r2SCAN gives Ca2Pt3AgSi4 in P-4m2 an E_form of -0.8 eV atom⁻¹. HSE06+D3 gives MoS₂ in P6₃/mmc a cell volume per atom of 17 Å3/atom. Experimentally, it has a volume of 17.86 Å³/atom (diffraction). r2SCAN predicts that Ca₃SF₃ in R3̄ (at a temperature of 600 K) has a phonon frequency below which 50% of the heat is carried for a grain size of 100 nm of 80 cm-1 and a phonon frequency below which 90% of the heat is carried for a grain size of 100 nm of 179 cm-1. r2SCAN+rVV10 predicts that BaZrN₂ in I4̄2d has a harmonic average of the effective mass of holes over crystal directions of 0.886 m₀. r2SCAN+rVV10 predicts that TlHgAsS₃ in Cmce has a C11 of 40.1 GPa, a C12 of 27.0 GPa, a C13 of 18.2 GPa, a C22 of 42.1 GPa, a C23 of 23.0 GPa and a C33 of 39.8 GPa. r2SCAN+U predicts that TiTa₃O₆ in R3̄ (at a temperature of 300 K) has a cubic anharmonic force as a percentage of the harmonic force at classical thermal displacements of 13, a percentage contribution of four-phonon processes to the scattering of heat-carrying phonons of 2 and a wave-like tunneling share of κ_L in percent of 2. r2SCAN with spin–orbit coupling predicts that conduction electrons in ErBi₂O₄I in P4/mmm has a maximum PF/τ at room temperature of 2.2 ×10¹⁰ W/(m K² s), a maximum PF/τ at 600 K of 5.9 ×10¹⁰ W/(m K² s) and a maximum PF/τ at 900 K of 9.5 ×10¹⁰ W/(m K² s). HSE06 gives CdIn₂Te₄ in I4/m a crystal density of 5.514 g/cc, a ⟨d_NN⟩ of 2.842 Å, a length of lattice vector a of 8.377 Å, a unit-cell edge length c of 7.316 Å and an average distance from the Cd site to its 4 nearest neighbors of 2.959 Å. When CdIn2Te4 (defect chalcopyrite, I-4) is measured, the density is 5.9 g/cm³. r2SCAN gives CsHSeO₄ in P2₁/c a 1D u_rms(Cs) at 0 K of 0.051 Å, a 1D u_rms(H) at 0 K of 0.130 Å, a 1D u_rms(Se) at 0 K of 0.047 Å and a 1D u_rms(O) at 0 K of 0.080 Å. r2SCAN predicts that Cu₂HfTeSeS in C2/m has an RMS atomic displacement (S, a axis, 298 K) of 0.097 Å, an rms displacement of S along the b axis at 298 K of 0.092 Å and an rms displacement of S along c at 298 K of 0.104 Å. PBEsol predicts that ordered Mg₀.₁₂₅Zn₀.₈₇₅S in P3m1 has an E_form of -0.9 eV atom⁻¹. r2SCAN+rVV10 predicts that orthorhombic antiperovskite Sr₃SiO(010) on an α-CdP₂(010) substrate has a work of separation W_sep of 1.74 J/m2, a shortest nearest-neighbour distance across the interface of 2.19 Å and an interfacial dipole shift of -1.48 eV. PBEsol predicts that ordered In₀.₅Al₀.₅As in P3m1 (at the lattice parameters of InAlP₂) (remark: doubtful) has an average high-frequency dielectric constant of 10.63 and a n_avg (long-wavelength limit, mean over directions) of 3.260. r2SCAN+rVV10 gives C12H11Cl2HgNOS in P-1 an effective mass of holes at 24° to the ac-plane normal of 20 m₀ and an effective mass of holes in a direction inclined at 11° to [101] of 22 m₀. r2SCAN+rVV10 shifted to the HSE06 gap gives CsBaPSe₄ in P2₁/m a calculated onset energy in excess of the band gap E_g of 0.37 eV, a photon energy at which the direct absorption coefficient reaches 10 μm⁻¹ of 3.51 eV, a direct-transition absorption coefficient α(589 nm) of 0.00 per μm and a η_max of an ideal 0.5 μm thick solar cell (direct transitions only) of 8.6 %. r2SCAN predicts that Sr2OClF in C2/m has a cell volume per atom of 22 Å3/atom. HSE06 predicts that a Ga-on-P antisite defect in Ca₃Ga₂P₄ in C2/c (at (0.11, 0.33, 0.48), Wyckoff 8f) has a (+2/+1) defect level above the top of the valence band of 0.10 eV, a (+2/+1) defect level below the bottom of the conduction band of 1.58 eV, a (+1/0) defect level above the top of the valence band of 0.23 eV, a (+1/0) defect level below the bottom of the conduction band of 1.45 eV, a (0/-1) defect level above the top of the valence band of 0.56 eV and a (0/-1) defect level below the bottom of the conduction band of 1.13 eV. r2SCAN with spin–orbit coupling predicts that conduction electrons in Sr₂CeO₄ in Pbam (remark: The electrons are so heavy that they may hop rather than move in bands, which the calculation assumes) has a 300 K Seebeck coefficient when doped to 1e+18 carriers per cubic centimeter of -832 μV K⁻¹, a 300 K Seebeck coefficient when doped to 1e+19 carriers per cubic centimeter of -634 μV K⁻¹, a 300 K Seebeck coefficient when doped to 1e+20 carriers per cubic centimeter of -435 μV K⁻¹ and a 300 K Seebeck coefficient when doped to 1e+21 carriers per cubic centimeter of -234 μV K⁻¹. r2SCAN gives MgMnRh₂C in P4/mmm a g(E_F) of 0.44 per eV per atom. r2SCAN+rVV10 predicts that C10H5F3N4S in P-1 has a modulus of rigidity (G) of 7.1 GPa, a Young modulus of 18.3 GPa, a Poisson's coefficient ν of 0.29, a crystal density of 1.83 g/cc, a bulk modulus of 13.4 GPa and a universal elastic anisotropy index of 7.6. r2SCAN+rVV10 predicts that amorphous Mg38Al31Si31 oxide (remark: a learned potential made the glass) has a Cahill-Watson-Pohl minimum thermal conductivity at room temperature of 1.3 W m-1 K-1, a high-temperature k_min from the Cahill model of 1.6 W m-1 K-1, a compressional wave velocity of 6.98 km s⁻¹ and a shear wave speed of 3.84 km s⁻¹. r2SCAN gives Sc₆Ni₅Ga in Cmmm an unscreened Drude plasma energy of 5.08 eV, a minimum unscreened plasma energy over polarizations of 4.77 eV, an energy of the lowest plasmon mode of 13.72 eV, a solar-weighted absorptance of an optically thick sample of 42 %, a visible light transmittance of a 10 nm film of 45 % and a hyperbolic bandwidth of 0.00 eV. r2SCAN+rVV10 predicts that KIn₂PuBr₆ in R3 has a density-of-states mass of conduction electrons of 18 m₀, an effective DOS N_c (T = 300 K) of 1.9e+21 cm⁻³, an energy of the next same-spin conduction band above the lowest conduction band of 0.01 eV, an exchange splitting between the conduction band minima of the two spin channels of 1.66 eV, an effective hole mass for density of states calculations of 18 m₀ and a valence band effective density of states N_v at room temperature of 1.9e+21 cm⁻³. r2SCAN with HSE06 band edges gives an O self-interstitial in Mg₂SiO₄ in Fd3̄m (at the chemical potential limit most favorable to the defect) (remark: further charges may be stable) a defect formation energy of the 0 charge state for E_F at the valence band edge of 4.24 eV, a defect formation energy of the -1 charge state for E_F at the valence band edge of 9.44 eV and a defect formation energy of the -2 charge state for E_F at the valence band edge of 13.69 eV. r2SCAN+rVV10 gives C7H6BNO3 in P21/c an effective electron mass at 21° to the a* axis of 2.2 m₀, an electron m* (∥ b) of 6.3 m₀ and an electron effective mass along a direction 7° from [101̄] of 34 m₀. PBEsol gives TiAuAl in I4mm a lowest zone-center optical phonon frequency (negative if imaginary) of 126.5 cm-1, a basal-plane ρ_e-ph at room temperature of 18.41 μΩ-cm, a phonon-limited electrical resistivity ρ_c at room temperature of 18.21 μΩ-cm, an electron-phonon coupling constant λ of 0.299 and an electron mean free path at room temperature of 8.442 nm. r2SCAN+rVV10 predicts that C8H7N3O4 in P-1 has an effective mass of holes in a direction inclined at 23° to [101̄] of 4.0 m₀ and an effective mass of holes in a direction inclined at 17° to [11̄1] of 24 m₀. r2SCAN+rVV10 with HSE06 band edges gives a Bi-site vacancy in Ca₂BiF in P2₁/c a PL band width W(300 K) for electron capture by the +2 state of 0.33 eV. r2SCAN+rVV10 with HSE06 band edges gives a Cs-site vacancy in Cs₂GeCl₆ in Fm3̄m (at the chemical potential limit most favorable to the defect) a defect formation energy of the +1 charge state for E_F at the valence band edge of 1.57 eV, a defect formation energy of the 0 charge state for E_F at the valence band edge of 2.09 eV and a defect formation energy of the -1 charge state for E_F at the valence band edge of 3.66 eV. r2SCAN predicts that Sm₂B₄O₉ in P1̄ has a density-of-states mass of conduction electrons of 6.0 m₀, an effective DOS N_c (T = 300 K) of 3.7e+20 cm⁻³, an energy separation between the two lowest conduction bands of 0.26 eV, a hole mass of 7.2 m₀, an effective hole mass for density of states calculations of 8.5 m₀ and a valence band effective density of states N_v at room temperature of 6.2e+20 cm⁻³. PET-OMat-S (machine-learned potential) predicts that 2H-SiC in P63mc (-1.6% uniaxial strain along [1-100]) has a lattice thermal conductivity (κ_xx + κ_yy + κ_zz)/3 at room temperature of 458.8 W m-1 K-1, a κ_L perpendicular to c at room temperature of 496.1 W m-1 K-1, a lattice thermal conductivity parallel to c (300 K) of 384.4 W m-1 K-1 and a direction-averaged lattice contribution to the thermal conductivity at room temperature with every element isotopically pure of 516.0 W m-1 K-1. In experiments on SiC (6H, P63mc), the thermal conductivity is 4.9 W/(cm K) (single crystal, in the basal plane, 300 K, n-type, N impurity 1e17 per cm3, longitudinal heat flow). In experiments on unstrained SiC (4H, P63mc), the thermal conductivity is 490 W/(m K) (300 K) and the thermal conductivity is 345 W/(m K) (single crystal, along c, 300 K, semi-insulating). M06-2X predicts that GaAl₅N₆ in P3m1 has a calculated direct band gap of 7.806 eV.